[r²SCAN+U] rutile MnF2 (space group P42/mnm), at 300 K: κ_L = 7.2 W m-1 K-1, isotopically pure lattice thermal conductivity = 7.2 W m-1 K-1, lattice contribution to the thermal conductivity with 100 nm grains = 5.9 W m-1 K-1, lattice heat diffusivity = 2.6 mm²/s, constant-volume heat capacity = 2.76 MJ/(m³ K), specific-heat-weighted anharmonic phonon linewidth in percent of frequency = 3.3 [experiment: thermal conductivity = 7.7 W/(m K) (single crystal, along a, 300 K)]
[HSE06] GaAlSe3 (space group R3c), neutral gallium-on-aluminum antisite defect (Ga_Al), 30-atom simulation cell: calculated widest DOS gap near the Fermi level E_F = 0.765 eV, calculated energy of the lowest unoccupied state relative to the highest occupied state = 0.765 eV
[r2SCAN] LiRhSnO4 (space group Imma): m_h* along a = 3.1 mₑ, hole effective mass along the b axis = 4.8 mₑ, m*_h,∥c = 5.8 mₑ
[r²SCAN+rVV10] F-43m BeSe(110)/Ia-3 Y2O3(110) interface: work of separation W_sep = 1.91 J/m^2, shortest distance across the interface = 1.53 Å, interface dipole Δ = 3.00 eV
[AM05] SrZn4Si3 (space group P4/mmm), keeping the CaZn4Si3 lattice: electronic DOS in a window of about ±0.2 eV centered on the Fermi energy = 0.208 states/eV per atom
[HSE06] YPd2Ge2 (space group I4/mmm): electronic DOS in a window of about ±0.2 eV centered on the Fermi energy = 0.364 states/eV per atom
[r2SCAN] Ru2Ir3Be (space group P4/mmm): mean atomic volume = 13 Å3/atom
[r²SCAN+U] Cr2MoSiO6 (space group P1): Curie temperature (Tc) = 469 K, T_MF = 1110 K, θ_CW = -988 K, magnon band width = 240 meV, D_sw = 245 meV Å², exchange stiffness = 3.9 pJ/m
[r2SCAN] Mn8Ge (space group Fmmm) (remark: metallic, and in good metals electrons carry most of the heat): Pugh's ductility index (B/G) = 2.24, longitudinal sound velocity v_L = 4.49 km/s, shear-wave speed c_s = 2.38 km/s, average sound velocity = 2.66 km/s, Debye temperature (Θ_D) = 323 K, minimal lattice thermal conductivity (k_min) = 0.85 W m-1 K-1
[r2SCAN] Pd6Sn2Te (space group P-62m): shear modulus μ = 35.7 GPa, Young modulus = 98.4 GPa, Poisson ratio (ν) = 0.38, theoretical density = 10.7 g/cm³, bulk modulus (K) = 129 GPa, elastic anisotropy (universal index) = 0.24
[the study of a defect in HSE06 (with r²SCAN+rVV10's lattice and size correction)] lead(IV) chloride (space group C2/c), antimony-on-lead substitution (Sb_Pb): defect acceptor ionization energy E_A − E_V calculated with HSE06 = 2.46 eV, HSE06 depth of the defect's deepest level from the nearer band edge = 0.97 eV, HSE06 dopant donor ionization energy E_C − E_D = 0.97 eV
[r²SCAN+rVV10] SrPbZn2O2S2 (space group P3m1), uniaxially strained by +2.4% along [11-20], zero transverse strain: optical transition energy (median) = 6.145 eV, elastic strain energy = 3.942 meV/atom, uniaxial tensile stress (negative in compression) = 2.782 GPa
[r²SCAN+U] BiMnVO5 (space group P-1), at 600 K: median mean free path of heat carriers = 16 nm, median group velocity of heat-carrying phonons = 2.2 km/s, median phonon scattering time for heat-carrying modes = 6.8 ps
[r²SCAN + SOC] Sr3Sc2Bi4 (space group C2/m), CB electrons (remark: The undoped crystal's own electrons and holes change the coefficient by 10 μV/K or more up to 10¹⁹ per cm³ at 300 K, up to 10²⁰ at 600 K and up to 10²¹ at 900 K, and the second set's often at heavier doping and lower temperature too. Those values, of which some even have their sign reversed, hang on the gap, and on giving electrons and holes the same relaxation time. r2SCAN usually makes a gap too narrow): Seebeck coefficient S at T = 900 K and doping concentration 1e+18 cm⁻³ = 111 μV/K, Seebeck coefficient S at T = 900 K and doping concentration 1e+19 cm⁻³ = 106 μV/K, Seebeck coefficient S at T = 900 K and doping concentration 1e+20 cm⁻³ = 42 μV/K, Seebeck coefficient S at T = 900 K and doping concentration 1e+21 cm⁻³ = -155 μV/K
[r2SCAN] mercuric chromate (space group Cmcm), neutral vacancy on the chromium sublattice (V_Cr), Cr-rich limit: E_f = 9.5 eV
[r²SCAN+D3(BJ)] rhombohedral antimony (space group R-3m): theoretical density = 6.508 g/cm³, average nearest-neighbour interatomic distance = 2.917 Å, cell length a = 4.309 Å, cell length c = 11.59 Å, Sb-site bond length averaged over the 3 nearest neighbours = 2.917 Å [experiment: density = 6.69 g/cm³ (grey), a = 4.307, c = 11.273 Å (trigonal)]
[r2SCAN] kieserite-type ZnSeO4·H2O: average electron effective mass = 0.48 mₑ
[r²SCAN+rVV10] Pb2CdSSe2 (space group Imm2), neutral cadmium interstitial (Cd_i), 30-atom supercell, elemental reference states: E_f = 2.1 eV
[HSE06] C14H8Cl2N2O2 (space group P2_1/c): calculated smallest direct gap = 3.23 eV, calculated band-gap energy (incl. SOC) = 3.17 eV
[r2SCAN] La4Co3Ni (space group Pmm2): nickel 3d occupation number per atom = 8.8, barycentre of the filled part of the Ni 3d band referenced to the Fermi energy = -2.02 eV
[MGGAC] VRh (space group Cmmm), (001) in-plane biaxial strain of -3%: calculated energy gap = 0.0 eV
[PBEsol] LaSbS2F2 (space group Pmn2_1), (001) in-plane biaxial strain of +2.25% (remark: without LO-TO splitting): maximum zone-center phonon frequency (no LO-TO splitting) = 365 1/cm
[r2SCAN] Au5Zn7 (space group C2/m): free-carrier plasma energy without interband screening = 6.71 eV, minimum unscreened plasma energy over polarizations = 5.17 eV, lowest plasmon energy ħω_pl = 11.73 eV, plasmonic quality factor −ε_1/ε_2 at 633 nm = 1.2, solar-weighted absorptance of an optically thick sample = 22 %, visible transmittance T_vis at a film thickness of 10 nm = 23 %
[HSE06] double perovskite Ba2ZnMoO6: calculated smallest direct gap = 3.68 eV, calculated band-gap energy (incl. SOC) = 3.62 eV
[PET-MAD-S 1.6 (machine-learned potential)] Zn3SnPb2As3Sb3 (space group Cm): bulk modulus K = 46 GPa
[r2SCAN] Ag12Au17 (space group I-43m), (211) surface: surface energy γ = 0.9 J/m^2
[HSE06] lead iodate (space group Pbcn): calculated smallest direct gap = 3.95 eV, calculated band-gap energy (incl. SOC) = 3.68 eV, calculated SOC-corrected minimum direct gap = 3.83 eV
[r²SCAN with HSE06 band edges] CaPt3O6 (space group Cmmm), N on O's site, site 8p at 0.21 0.37 0 (remark: further charges may be stable): zero-phonon transition energy for hole capture by the q = -1 defect = 0.60 eV, Franck-Condon shift d_FC for capture of a hole by a center of charge -1 = 0.38 eV, average phonon energy for hole capture in charge state -1 = 59 meV, S (Huang–Rhys, lower bound) for h⁺ capture at q = -1 = 6.5, ΔE_b (classical, nonradiative hole capture, q = -1) = 0.03 eV
[PET-OMat-S (machine-learned potential)] NbRuCoTi (space group F-43m) (remark: not the ground state): formation energy = -0.3 eV per atom
[r2SCAN] yttrium oxycyanamide (space group P-3m1): net magnetization = 0.0 μ_B/atom
[r2SCAN] dihafnium silicide (space group I4/mcm): cell length a = 6.559 Å, cell length c = 5.170 Å, theoretical density = 11.50 g/cm³, average nearest-neighbour interatomic distance = 2.723 Å, mean Hf–neighbor distance (15 nearest neighbors) = 3.167 Å [experiment: a = 6.553, c = 5.186 Å (polycrystal, X-ray powder diffraction), density = 11.49 g/cm³ (Al2Cu type)]
[r2SCAN] LaRhPdAu (space group Pmmm): La–Rh nearest-neighbor distance = 2.90 Å, Pd–Au nearest-neighbor distance = 2.90 Å